Calculated properties

In experiments on K3SbS4 (Cmc21), the volume is 29.12 Å³/atom (diffraction). Calculations on potassium tetrathioantimonate (K₃SbS₄) in I-43m (temperature: 300) with PET-MAD, anharmonic (SCPH), at 300 K, on a structure that the potential relaxed and DFT didn't yield a volume at 300 K by SCPH in a learned potential of 29.98 Å³ per atom.

When Na3As (P63/mmc) is measured, the volume is 25.17 Å³/atom (diffraction). Calculations on Na3As in P63/mmc (temperature: 300) with PET-OMAD, anharmonic (SCPH), at 300 K (on a structure that the potential relaxed and DFT didn't) yield a volume at 300 K by SCPH in a learned potential of 25.62 Å³ per atom.